| compound | symmetry | method | remark | bulk modulus [GPa] | experiment |
|---|---|---|---|---|---|
| Co$_4$Al$_3$Si | P4/mmm | PET-OMat-S (machine-learned potential) | - | 183 | - |
| La$_2$InSn$_2$ | P4/mbm | r2SCAN meta-GGA | - | 53 | - |
| C$_{22}$H$_{26}$CdN$_8$O$_6$ | P$\bar{1}$ | r2SCAN+rVV10 | - | 18 | - |
| BiPdS | P2$_1$3 | r2SCAN meta-GGA | - | 91 | - |
| Sr$_4$CuFeGe$_2$O$_{12}$ | P4/mmm | r2SCAN meta-GGA | - | 172 | - |
| NaSiGe$_5$ | Cmc2$_1$ | MACE-MPA-0 (machine-learned potential) | doubtful: it relaxed to a cell whose proportions differ from the given one's by over 8% | 52 | - |
| ZrCo$_6$As$_4$ | P$\bar{6}$m2 | r2SCAN meta-GGA | - | 169 | - |
| LuYMgS$_4$ | Imma | r2SCAN meta-GGA | - | 68 | - |
| Mg$_2$Pt$_3$Al | Cmmm | r2SCAN meta-GGA | - | 155 | - |
| SrYCu2O5 | P4/mmm | r2SCAN meta-GGA | - | 148 | - |
| WNb$_3$C$_2$N$_2$ | P3m1 | HSE06 hybrid DFT | - | 346 | - |
| yttrium chromate(V) | I4$_1$22 | r2SCAN+U | - | 138 | YCrO4 (zircon, I41/amd): bulk modulus 136 GPa (powder, 300 K, high-pressure XRD) |
| InAl$_4$SbAs$_4$ | R3m | DFT (PBEsol) | - | 64 | - |
| osarsite (OsAsS) | P21/c | r2SCAN+rVV10 | - | 190 | - |
| LaPd$_4$P$_2$ | P4$_2$/mnm | r2SCAN meta-GGA | - | 144 | - |
| Zr$_3$NiPtAuZn$_3$ | P$\bar{6}$ | r2SCAN meta-GGA | - | 147 | - |
| AcAl$_2$ | P6/mmm | r2SCAN meta-GGA | - | 61 | - |
| vaterite calcium carbonate | C2/c | r2SCAN meta-GGA | - | 72 | CaCO3 (calcite, R-3c): bulk modulus 73 GPa (equation of state) |
| Cu$_3$PSe$_2$S$_2$ | Pc | r2SCAN meta-GGA | - | 79 | - |
| MoCrB$_2$ | I4$_1$md | DFT-LDA | - | 337 | - |
| YbAg$_2$ | Imma | r2SCAN meta-GGA | - | 64 | - |
| K$_2$ZnO$_2$ | Ibam | r2SCAN meta-GGA | - | 52 | - |
| SrZnIn3 | Fmm2 | PET-OMat-S (machine-learned potential) | - | 39 | - |
| Hf2SeS2 | Immm | r2SCAN meta-GGA | - | 87 | - |
| AgCoF$_5$ | C2/c | r2SCAN+U | - | 34 | - |
| AuIrTe4 | P2/m | r2SCAN+rVV10 | - | 44 | - |
| BaSrInWO6 | C2/c, no. 15 | r2SCAN+U | - | 158 | - |
| BaHf4Te8 | R-3m | r2SCAN+rVV10 | - | 29 | - |
| BaLa$_4$Ti$_4$O$_{15}$ | P3c1 | r2SCAN meta-GGA | - | 152 | - |
| MnFeO$_3$ | P$\bar{1}$ | r2SCAN+U | - | 189 | - |
| Cu$_2$O(SeO$_4$) | C2/m | r2SCAN meta-GGA | - | 77 | - |
| palladium cobaltate delafossite | - | LAK | - | 197 | bulk modulus 224 GPa (3-layer polytype, powder, high-pressure XRD to 10 GPa) |